Computed values

Within DFT-r2SCAN, Ta2InF11 (Ibam) (remark: has imaginary modes) is found to have an optical permittivity ε_opt of 2.34, a refr. index of 1.53, an optical birefringence of 0.036, an optical reflectivity at photon energies below Eg of 0.044, an electronic dipole polarizability of 18.8 Å³ per formula unit and an ωLO,max of 700 cm⁻¹. FeGaTeO6 (P-31c) was studied in r2SCAN+U and HSE06, where its optical permittivity ε_opt equals 4.52, its ionic dielectric constant equals 12.3, its refr. index equals 2.12, its optical birefringence equals 0.041, its optical reflectivity at photon energies below Eg equals 0.130 and its electronic dipole polarizability equals 12.3 Å³ per formula unit. V2Mn5Pb3O16 (P-3m1) was studied in r2SCAN+U and HSE06 (remark: has imaginary modes), where its optical permittivity ε_opt equals 6.03, its refr. index equals 2.46, its optical birefringence equals 0.146, its optical reflectivity at photon energies below Eg equals 0.178, its electronic dipole polarizability equals 48.5 Å³ per formula unit and its ωLO,max equals 948 cm⁻¹. Within DFT-HSE06, lithium zinc orthophosphate (Pna21) is found to have an optical permittivity ε_opt of 2.51, a refr. index of 1.58, an optical birefringence of 0.010, an optical reflectivity at photon energies below Eg of 0.051 and an electronic dipole polarizability of 6.59 Å³ per formula unit. Within DFT-HSE06, LaCaPS (R3m) is found to have an optical permittivity ε_opt of 7.17, a refr. index of 2.68, an optical birefringence of 0.184, an optical reflectivity at photon energies below Eg of 0.208 and an electronic dipole polarizability of 16.5 Å³ per formula unit. VSrSiO5 (C2/c) was studied in r2SCAN+U and HSE06 (remark: has imaginary modes), where its optical permittivity ε_opt equals 4.17, its refr. index equals 2.04, its optical birefringence equals 0.350, its optical reflectivity at photon energies below Eg equals 0.117, its electronic dipole polarizability equals 11.7 Å³ per formula unit and its ωLO,max equals 997 cm⁻¹. Ga2TeS4 (I4/m) was studied in r2SCAN and r2SCAN+rVV10, where its optical permittivity ε_opt equals 7.27, its ionic dielectric constant equals 9.37, its refr. index equals 2.70, its optical birefringence equals 0.429, its optical reflectivity at photon energies below Eg equals 0.211 and its electronic dipole polarizability equals 26.0 Å³ per formula unit. zinc gallium oxide (Imma) was studied in DFT-r2SCAN, where its optical permittivity ε_opt equals 4.01, its ionic dielectric constant equals 7.38, its refr. index equals 2.00, its optical birefringence equals 0.012, its optical reflectivity at photon energies below Eg equals 0.111 and its electronic dipole polarizability equals 8.58 Å³ per formula unit. Experimentally, ZnGa2O4 (Fd-3m) has an electronic permittivity of 3.78 (single crystal, infrared ellipsometry). Experimentally, ZnGa2O4 (spinel, Fd-3m) has a refractive index of 2.074 (single crystal, at 300 nm, ellipsometry). Within HSE06, on the structure from r2SCAN+rVV10, VBeF4 (Cmcm) is found to have an optical permittivity ε_opt of 2.13. beta-germanium(IV) selenide was studied in r2SCAN and r2SCAN+rVV10, where its optical permittivity ε_opt equals 5.88, its ionic dielectric constant equals 1.84, its refr. index equals 2.42, its optical birefringence equals 0.352, its optical reflectivity at photon energies below Eg equals 0.173 and its electronic dipole polarizability equals 13.0 Å³ per formula unit. In experiments on GeSe2 (phase not stated), the refractive index is 3.32 (at 589 nm, greatest principal value). arsenopyrite-type FeSbS was studied in DFT-r2SCAN, where its optical permittivity ε_opt equals 22.8, its ionic dielectric constant equals 11.0, its refr. index equals 4.78, its optical birefringence equals 0.080, its optical reflectivity at photon energies below Eg equals 0.428 and its electronic dipole polarizability equals 10.4 Å³ per formula unit. Within DFT-HSE06, Fe2RbSe3 (Cmcm) is found to have an optical permittivity ε_opt of 6.24, a refr. index of 2.50, an optical birefringence of 0.582, an optical reflectivity at photon energies below Eg of 0.183 and an electronic dipole polarizability of 23.6 Å³ per formula unit. BeSiAsP (I212121) was studied in DFT-r2SCAN, where its optical permittivity ε_opt equals 9.16, its ionic dielectric constant equals 1.09, its refr. index equals 3.03, its optical birefringence equals 0.020, its optical reflectivity at photon energies below Eg equals 0.253 and its electronic dipole polarizability equals 12.4 Å³ per formula unit. Within DFT-HSE06, hafnium vanadate (Pa-3) is found to have an optical permittivity ε_opt of 3.47, a refr. index of 1.86, an optical birefringence of 0.000, an optical reflectivity at photon energies below Eg of 0.091 and an electronic dipole polarizability of 18.9 Å³ per formula unit. Pb4SeBr6 (Imm2) was studied in DFT-HSE06, where its optical permittivity ε_opt equals 5.98, its refr. index equals 2.45, its optical birefringence equals 0.112, its optical reflectivity at photon energies below Eg equals 0.176 and its electronic dipole polarizability equals 50.2 Å³ per formula unit. Within DFT-r2SCAN, Zn2BaO3 (Immm) is found to have an optical permittivity ε_opt of 4.37, an ionic dielectric constant of 20.1, a refr. index of 2.09, an optical birefringence of 0.008, an optical reflectivity at photon energies below Eg of 0.124 and an electronic dipole polarizability of 10.1 Å³ per formula unit.